{"formula": "Se2S", "sg": "C2", "xc": "r2SCAN+rVV10 and r2SCAN", "elastic constant (C44) [GPa]": 16.4, "elastic constant (C55) [GPa]": 20.6, "elastic constant (C66) [GPa]": 5.2, "elastic constant (C15) [GPa]": -9.9, "elastic constant (C25) [GPa]": 7.4, "elastic constant (C35) [GPa]": 0.6}
{"formula": "MgAl3GeAsTe2", "sg": "P21", "xc": "HSE06", "net moment [μB per atom]": 0.00}
{"formula": "Sn2TiS3Se3", "sg": "P3m1", "case": "external pressure of 2 GPa", "xc": "optB88-vdW", "calculated smallest direct gap [eV]": 0.373}
{"formula": "Y4PdPt5", "sg": "C2/m", "xc": "r2SCAN", "colour CIELAB (L*)": 76, "colour CIELAB (a*)": -1, "colour CIELAB (b*)": 0.00, "colour CIELAB (C*)": 1}
{"formula": "LaMgInBi3", "sg": "P2_1/m", "xc": "r2SCAN+rVV10", "remark": "metallic, and in good metals electrons carry most of the heat", "bulk over shear modulus": 2.14, "longitudinal sound speed [km/s]": 2.79, "transverse sound speed [km/s]": 1.49, "mean sound speed [km/s]": 1.67, "Debye temperature [K]": 158, "minimum lattice thermal conductivity [W/(m K)]": 0.33}
{"formula": "La2InCu", "sg": "Fm-3m", "xc": "r2SCAN", "density [g/cm³]": 6.666, "mean distance to the nearest neighbour [Å]": 3.329, "lattice constant a [Å]": 7.689, "mean distance from the In site to its 8 nearest neighbours [Å]": 3.329}
{"formula": "double perovskite Sr2InNbO6", "sg": "P2_1/c", "case": "strontium antisite on the indium site", "xc": "r2SCAN with HSE06 band edges", "remark": "further charges may be stable", "emission width at 300 K (electron capture at charge 0) [eV]": 0.76}
{"formula": "Ba5In4Te4Se7", "sg": "Imm2", "xc": "HSE06", "calculated least direct gap [eV]": 1.83, "calculated band gap with spin-orbit coupling [eV]": 1.70, "calculated least direct gap with spin-orbit coupling [eV]": 1.70}
{"formula": "TlKS", "sg": "Pnma", "xc": "r2SCAN", "calculated smallest direct gap [eV]": 1.686}
{"formula": "Mn5FeCo4", "sg": "P4/mmm", "xc": "r2SCAN", "mean Bader charge (Mn) [e]": 0.43, "mean Bader charge (Fe) [e]": -0.22, "mean Bader charge (Co) [e]": -0.49}
{"formula": "interface between a-B0.6Y0.4O0.91N0.39 and 4H-SiC", "xc": "r2SCAN with hybrid band edges", "remark": "a learned potential made the glass; this method failed a lab check: barrier for electrons", "electron barrier [eV]": 1.042}
{"formula": "beta-GaSe", "xc": "r2SCAN+rVV10", "highest mode slope [cm-1/GPa]": 4.7, "highest mode Gruneisen parameter": 0.41, "least Gruneisen parameter of modes from 50 cm-1": -0.2, "bulk modulus [GPa]": 27, "experimental value": "GaSe (P-6m2): bulk modulus = 28.6 GPa (the Reuss average, which is a lower bound, from measured elastic constants)"}
{"formula": "Nd4Cu3Bi8", "sg": "P-4m2", "xc": "r2SCAN+rVV10", "elongation of the equilibrium shape": 1, "flatness of the equilibrium shape": 1.09, "share of the equilibrium shape on its main form of face [%]": 40, "mean surface energy of the equilibrium shape [J/m²]": 0.87, "formation energy of a 5 nm particle [eV per atom]": -0.447, "sphericity of the equilibrium shape": 0.95}
{"formula": "PdCu", "sg": "R-3m", "case": "on the lattice of PdAg", "xc": "LDA", "resistivity times mean free path, ρλ (in the basal plane) [10⁻¹⁶ Ω m²]": 7.920, "resistivity times mean free path, ρλ (along c) [10⁻¹⁶ Ω m²]": 12.70}
{"formula": "K2Li2TiSe4", "sg": "C222", "case": "applied [100]–[001] shear of +0.75%", "xc": "r2SCAN", "lowest optical phonon at the zone centre (negative if imaginary) [cm⁻¹]": 30.45, "mean electronic relative permittivity": 4.004, "long-wavelength refractive index (mean over directions)": 2.001}
{"formula": "Fe2O2(TeO3)", "sg": "P21/c", "xc": "r2SCAN+U", "field gradient Vzz (Te) [×10²¹ V/m²]": -45.5, "field gradient's asymmetry (Te)": 0.26}
{"formula": "CrB2O6", "sg": "Ibam", "xc": "r2SCAN", "energy above hull [meV/atom]": 86, "cohesive energy [eV/atom]": 5.73, "density [g/cm³]": 2.95}
{"formula": "Na2PuF8", "sg": "I4/mmm", "xc": "r2SCAN", "magnetisation [T]": 0.15}
{"formula": "Ni8Ga2B", "sg": "Immm", "xc": "r2SCAN", "states at the Fermi level [per eV per atom]": 0.59}
{"formula": "Ba8V7O22", "sg": "C2/m", "case": "evaluated at temperature T = 600 K", "xc": "r2SCAN+U", "median free path (heat carriers) [nm]": 4.3, "median speed (heat carriers) [km/s]": 2.2, "median lifetime (heat carriers) [ps]": 1.9}
{"formula": "Ca2Ce2H9", "sg": "I4/mmm", "xc": "r2SCAN", "calculated band gap [eV]": 0.00}
{"formula": "NbCoSi", "sg": "F-43m", "xc": "LDA", "lowest optical phonon at the zone centre (negative if imaginary) [cm⁻¹]": 296.9}
{"formula": "Cu3FePdNi3", "sg": "P4mm", "xc": "SevenNet-l3i5 (machine-learned potential)", "remark": "without LO-TO splitting", "top optical phonon [cm⁻¹]": 312}
{"formula": "Ba2CrWO6", "sg": "I4/mmm", "case": "evaluated at temperature T = 300 K", "xc": "r2SCAN+U", "median free path (heat carriers) [nm]": 17, "median speed (heat carriers) [km/s]": 2.8, "median lifetime (heat carriers) [ps]": 6.8}